Compound	Symmetry	Case	Theory	Remark	Result	measured
Rh4Pt2Al7	R-3m	-	r2SCAN	-	E_compound − E_competing phases 102 meV/atom; cohesion energy 5.52 eV/atom; DOS(E_F) 0.37 per eV per atom	-
CoCuCs₃O₅	C2/m	-	PBEsol	-	largest site-resolved magnetic moment 1.71 Bohr magnetons; net magnetization 0.00 T; energy of the lowest non-ferromagnetic order relative to the ferromagnetic state -3 meV per magnetic atom	-
FeIBr	Cm	double counting: following, kelvin: 600	PBEsol+DMFT at 600 K, paramagnetic	-	paramagnetic DFT+DMFT gap 3.3 eV; largest long-lived local moment along one axis in paramagnetic DMFT 3.9 Bohr magnetons; largest DMFT instantaneous local moment m_inst along the spin quantisation axis 3.89 Bohr magnetons	-
Heusler InPd₂Lu	-	-	r2SCAN	-	bandwidth of hyperbolic dispersion 0.00 eV; chroma C* 34; CIE L* 81; CIE a* 2; b* component in CIE L*a*b* color space 34; lowest plasma energy E_p over electric-field directions 6.31 eV	-
hcp scandium	P6₃/mmc	P = 2 GPa	PBEsol	-	ΔV/V -3.248 %	-
BP, doped with 10^19.8 cm⁻³ Be, grown at 1100 °C with anion share 0.45	-	-	VASP (PBEsol with hybrid band edges)	-	log10 p (cm^-3) 19.76; acceptor level E_A 0.0792 eV; log₁₀ of the solute saturation concentration in cm⁻³ 18.96; dopant supersaturation 0.459 eV	-
AuBaF₇	P1̄	-	r2SCAN	-	calculated density 5.89 g/cm3; E_compound − E_competing phases -49 meV/atom; cohesion energy 3.46 eV/atom	-
SnTiSe₄	P2/m	2D sheet, 4-layer-thick film	PBE+D3(BJ)	-	cleavage energy E_cl 0.5 J m⁻²	-
SnCa₂SbI₅	P3m1	-	r2SCAN+rVV10	-	calculated density 4.40 g/cm3; cohesion energy 3.27 eV/atom	-
BaCu2S2	P-3m1	-	r2SCAN	-	formation energy -1.0 eV/atom	-
FeMnTlS₃	Ama2	-	r2SCAN	-	largest site-resolved magnetic moment 3.65 Bohr magnetons; net magnetization 0.00 T; energy of the lowest non-ferromagnetic order relative to the ferromagnetic state -429 meV per magnetic atom	-
perovskite potassium tantalate	-	-	the Bethe-Salpeter equation (on r2SCAN's bands)	-	E_b^BSE (lowest singlet exciton) 0.252 eV; energy offset ΔE of the lowest optically bright exciton from the lowest singlet state 16 meV; energy difference ΔE between the first non-dark singlet state and the lowest singlet state 16 meV; first bright exciton's total oscillator strength 4.22 per nm³; lowest bright exciton oscillator strength for optimally polarised light 4.2 per nm³	-
TiAl	P-3m1	(10-10) surface, 10.2 Å film	PBE	-	mean nearest-neighbour distance 2.754 Å; extent of the slab's atomic coordinates along the surface normal 8.281 Å; smallest interatomic separation 2.723 Å	-
double perovskite TaScSr₂O₆	P2₁/c	-	HSE06	-	V/N 13 Å³ per atom	-
Al₂SrGe₂	P3̄m1	-	PBE	-	formation energy -0.4 eV/atom	-
AlSb on +0%-strained Ga₃InAs₄ (cation first)	-	-	PBEsol	-	unsigned barrier strain 6.35 %	-
mawbyite (PbFe₂As₂O₁₀H₂)	-	-	r2SCAN+U	-	calculated direct band gap 2.40 eV	-
pyrargyrite silver thioantimonite	R3c	-	r2SCAN, on the structure from r2SCAN+rVV10	-	r2SCAN electronic dielectric constant ε_∞ 8.54	-
Cs2Ag2F9	I4/m	-	r2SCAN	-	V/N 22 Å³ per atom	-
sodalite-type tetracalcium trialuminate	-	-	r2SCAN	-	V/N 15 Å³ per atom	volume = 15.12 Å³/atom (diffraction)
FeCoP3S	P21	-	HSE06	-	calculated direct band gap 1.72 eV	-
Pt₃YH₄	P6₃/mmc	-	r2SCAN	-	total magnetic moment per atom 0.0 Bohr magnetons per atom	-
AgNaCl₂	P4/mmm	-	r2SCAN	-	ε_s 8	-
Ni₂ZrSc	Amm2	-	r2SCAN	-	V/N 16 Å³ per atom	-
lithium orthogermanate (Li₄GeO₄)	Cmcm	-	PBEsol	-	calculated density 3.17 g/cm3	-
Mo₂Nb	I4/mmm	-	PBE	-	lowest Γ-point phonon frequency excluding acoustic modes (imaginary reported as negative) 188.4 1/cm	-
rock salt titanium nitride	Fm3̄m	P = 3 GPa	RPBE	-	calculated band gap 0.0 eV	TiN (rock-salt (B1), Fm-3m) at ambient pressure: band gap = 0 eV (a metal, no gap)
Ni₂Zr₃Sc	Cmmm	-	r2SCAN	-	V/N 18 Å³ per atom	-
Ga₂BP₃	P3m1	-	r2SCAN	-	orientationally averaged effective hole mass (harmonic average) 0.243 m_0	-
AlCuIr₂(210)	Fm3̄m	-	r2SCAN	-	γ_surf 2.5 J m⁻²	-
GaInSe₂	P4/ncc	-	rev-vdW-DF2	doubtful	calculated band gap 0.0 eV	-
Sn₃Ag	P3̄m1	-	PBEsol	without LO-TO splitting	highest-frequency Γ mode without LO–TO splitting 124 1/cm	-